Formula	Symmetry	Case	expt.	Method	Remark	Volume [Å³/atom]
Na3U2PuS6	C2/m, No. 12	-	-	r²SCAN	-	23.9
W4Rh	R-3m, No. 166	-	-	GGA-PBEsol	-	15.4
RbNiNpS3	P21/m, No. 11	-	-	r²SCAN+rVV10	-	25.7
Sr2CaGaN3	P4/mmm	-	-	rev-vdW-DF2	-	18.4
CuHg2TlSe4	Cm, No. 8	-	-	r²SCAN	-	27.6
Ru2SnP2	I4/mmm	-	-	r²SCAN+rVV10	-	15.5
Ba2NiIr3Sn4	P-4m2	-	-	r²SCAN	-	23.2
CdZnS2	P-4m2	-	-	HSE	-	22.6
Zn5S4Te	I-4m2	-	-	r²SCAN	-	21.2
C19H14F6N2	P-1	-	volume = 10.38 Å³/atom (90 K, diffraction)	DFT-LDA	doubtful: the cell isn't fully relaxed	9.4
Na2HgSiS3Se	Cm	-	-	GGA-PBEsol	-	23.0
CsK2AuO2	Pnma, No. 62	-	volume = 23.91 Å³/atom (diffraction)	r²SCAN	-	23.8
SrGeSe2	Cc, No. 9	-	-	r²SCAN+rVV10	-	28.7
SrPb3I8	R-3m, No. 166	-	-	r²SCAN+rVV10	-	43.4
Pb4CdS5	I4/m, No. 87	-	-	HSE	-	25.5
Zr3Fe4Ge4	Immm, No. 71	-	-	r²SCAN	-	15.7
CaRu2S5O	Cm	-1% uniaxial strain along [100]	-	GGA-PBEsol	-	16.0
BeMgCdSSe2	Pmn21	2 + 2 superlattice	-	PET-OMat-S (machine-learned potential)	-	23.1
CoMnN2	R3m, No. 160	-	-	r²SCAN	-	10.2
TiIrP	P21/m, No. 11	-	-	r²SCAN	-	13.9
BaCaCdPAs	Cmc21	-	-	GGA-PBEsol	-	26.7
Ag4NiPtSe4	Cm, No. 8	-	-	GGA-PBEsol	-	19.1
BaLaIr2Ge2	P4mm, No. 99	-	-	PET-OMAD-S (machine-learned potential)	-	24.4
Sr2CuTaO6	Fm-3m, No. 225	-	-	r²SCAN	-	12.2